Computed values

r2SCAN gives La5CrPb3 in P-62m (remark: metallic, and in good metals electrons carry most of the heat) a bulk/shear modulus ratio of 3.21, a longitudinal wave speed cL of 2.95 km/s, a transverse sound velocity of 1.38 km/s, a mean sound speed of 1.56 km/s, a Debye temperature TD of 145 K and a minimal lattice thermal conductivity (k_min) of 0.31 W m⁻¹ K⁻¹.

r2SCAN predicts that Sn5Se4Te in I4/mmm has a formation energy from the elements of -0.36 eV/atom.

r2SCAN predicts that MgPd4PtSb in P4/mmm has an EFG tensor eigenvalue Vzz for Mg of 0.17 ×10²¹ V/m², an EFG asymmetry parameter η at the Mg site of 0.00, a magnitude of the Mg quadrupole coupling constant of 0.797 MHz, a highest ν_NQR(Mg) of 0.239 MHz and an EFG tensor eigenvalue Vzz for Pd of 4.24 ×10²¹ V/m².

PBEsol predicts that Zr3Ir2PdZnIn2 in Amm2 has an average volume per atom of 18.1 A^3/atom.

TM predicts that a neutral missing niobium atom (Va_Nb) in VTa2NbC4 in R3m (32-atom cell) has a density of states N(E) averaged over approximately EF ± 0.4 eV of 0.349 states/eV per atom.

r2SCAN gives CaScGe in P4/nmm a magnitude of the Sc quadrupole coupling constant of 3.53 MHz, a highest ν_NQR(Sc) of 0.755 MHz, an EFG tensor eigenvalue Vzz for Ge of 1.48 ×10²¹ V/m², an EFG asymmetry parameter η at the Ge site of 0.00, a magnitude of the Ge quadrupole coupling constant of 7.03 MHz and a highest ν_NQR(Ge) of 1.17 MHz.

r²SCAN shifted to the HSE06 gap gives CdZnO2 in Pna21 a theoretical absorption edge offset above Eg of 0.01 eV, a direct absorption onset at α = 10 μm⁻¹ of 2.14 eV, a 589 nm absorption coefficient due to k-conserving transitions of 9.8 per μm and an ideal solar cell efficiency η (thickness L = 0.5 μm, direct absorption) of 30.0 %.

r²SCAN+U predicts that Sr4CaYCu4Co2O14 in C2/m has a slope of ln(magnetic moment) vs. ln(volume) of 0.36 and a bulk modulus of elasticity of 122 GPa.

r2SCAN predicts that Ga in dilute solid solution in Sc3PtSi3 in Pnma (remark: it replaces Si) has an enthalpy of solution at saturation of -0.02 eV and a ΔV of 3.1 Å³ per solute atom.

r2SCAN predicts that URh6Pb in P4/mmm has an average interband contribution to Im(ε) in the 800–2500 nm range of 53.

r2SCAN predicts that Y3CuGa12 in P4/mmm has an interband contribution to ε2 at 3 eV of 16 and an interband contribution to ε2 at 5 eV of 6.1.

r²SCAN shifted to the HSE06 gap predicts that SrCa(O2)2 in C2 has a long-wavelength index of refraction of 1.73, an ion-clamped dielectric constant of 2.99, a 589 nm refractive index of 1.75, a double refraction at long wavelengths of 0.185, an optical birefringence at 589 nm of 0.198 and a Vd of 49.

r²SCAN+rVV10 gives C18H34CoN4O14 in P-1 a stiffness coefficient c24 of -0.8 GPa, a stiffness coefficient c25 of 1.7 GPa, a stiffness coefficient c26 of -3.9 GPa, a stiffness coefficient c34 of -2.7 GPa, a stiffness coefficient c35 of 5.5 GPa and a stiffness coefficient c36 of -3.5 GPa.

SevenNet-0 (machine-learned potential) predicts that NbPdAl in P63/mmc has an elastic constant C44 of 33.56 GPa, a Poisson's ratio νH in the Hill approximation of 0.394, a vL (polycrystal) of 5.493 km/s, a transverse elastic wave velocity in the polycrystal of 2.299 km/s and a θD from elastic constants of 306.4 K.

As measured, YMnO3 (Pnma) has an ordered moment of 3.89 μB (for Mn, 1.7 K, neutron powder diffraction). As measured, YMnO3 (hexagonal, P63cm) has a saturation moment per atom of 0.04 μB (in a saturating field, average per Mn over oxygen-deficient strained film on Al2O3 with coexisting ferromagnetic and antiferromagnetic regions, SQUID magnetometry). r²SCAN+U gives o-YMnO3 a highest magnetic moment on any atom of 3.35 Bohr magnetons, a saturation magnetisation μ_0M_s of 0.82 T and an E(lowest non-FM order) − E(FM) of 4 meV per magnetic atom.

r2SCAN gives CaGe2O5(1 1 0) surface in P-1 (top layer 2 O, then O) a vertical relaxation of surface oxygen (negative towards the centre of the slab) of -0.15 Å.

r2SCAN predicts that ErPdGa2 in Cmcm has a stiffness coefficient c44 of 66.5 GPa, a stiffness coefficient c55 of 84.1 GPa and a stiffness coefficient c66 of 42.3 GPa.

r²SCAN+rVV10 gives Y5GeSe5 in C2/m a theoretical band-gap energy of 0.00 eV.

r2SCAN gives HfFeCo in Imma an interband contribution to ε2 at 3 eV of 17 and an interband contribution to ε2 at 5 eV of 7.5.

r2SCAN predicts that Sr2In3Al in P3m1 has a free-carrier plasma energy without interband screening of 1.52 eV, a lowest of the three principal unscreened plasma energies of 1.08 eV, a lowest volume plasmon energy Ep of 11.12 eV, a localized surface plasmon resonance quality factor −ε1/ε2 at 633 nm of 0.26, a solar absorptance of an opaque sample of 40 % and a luminous transmittance T_lum for a 10 nm thin film of 15 %.

r²SCAN+rVV10 gives LaBiSe3 in Pnma an average volume per atom of 27.3 A^3/atom.

r²SCAN+U predicts that CdCoFeF6 in P42nm has an EFG tensor eigenvalue Vzz for Fe of 18.3 ×10²¹ V/m² and an EFG asymmetry parameter η at the Fe site of 0.25.

r²SCAN+rVV10 predicts that CsH2TeCl8 in P-1 has a DOS at EF with SOC of 0.70 per eV per atom.

r2SCAN predicts that Fe6RhSi in P4/mmm has a plasma energy ħω_p of 5.04 eV, a square root of the mean-square Fermi velocity of 4.05 ×10⁵ m/s, a λ × ρ0 of 10.5 ×10⁻¹⁶ Ω m², a lowest plasma frequency ωp of 4.86 eV, a largest principal value of ωp of 5.37 eV and a ρ0λ along the best axis of 9.74 ×10⁻¹⁶ Ω m².